Calculated properties

| compound | space group | system | theory | remark | highest optical phonon frequency at Γ [cm-1] | experimental value |
|---|---|---|---|---|---|---|
| CsNaS | No. 129 | P = 0.5 GPa | PBEsol | without LO-TO splitting | 222 | - |
| fluorite CdF2 | Fm-3m | on the lattice of CaF2 | LDA | without LO-TO splitting | 320 | unstrained CdF2 (Fm-3m): highest zone-centre phonon = 315 cm⁻¹ (300 K, Raman scattering) |
| W2Mo | I4/mmm | - | EAM (force field) | without LO-TO splitting | 234 | - |
| NbGa2 | No. 191 | - | PBEsol | without LO-TO splitting | 217 | - |
| rutile (titania) | - | - | HSE06 | without LO-TO splitting | 829 | highest zone-centre phonon = 826 cm⁻¹ (rutile, Raman) |
| NiAgCu2 | No. 123 | - | r2SCAN | without LO-TO splitting | 240 | - |
| Nb2WCN2 | No. 156 | - | PBEsol | without LO-TO splitting | 711 | - |
| Au2Bi | No. 227 | P = 6 GPa | PBEsol | without LO-TO splitting | 210 | - |
| silver bismuth disulfide (AgBiS2) | No. 166 | - | PET-OMAD-S (machine-learned potential) | without LO-TO splitting | 252 | - |
| TiCuAl | No. 107 | - | r2SCAN | without LO-TO splitting | 310 | - |
| rock-salt ScN | Fm-3m | +2.25% biaxial strain in the (001) plane | SevenNet-l3i5 (machine-learned potential) | without LO-TO splitting | 333 | ScN (Fm-3m): highest zone-centre phonon = 340.7 cm⁻¹ (film, spectroscopic ellipsometry) |
| cubic boron monoarsenide | No. 216 | +1.5% equibiaxial strain in (001) | PBEsol | without LO-TO splitting | 680 | unstrained BAs (zinc blende, F-43m): highest zone-centre phonon = 698 cm⁻¹ (single crystal, 294 K, Raman spectroscopy) |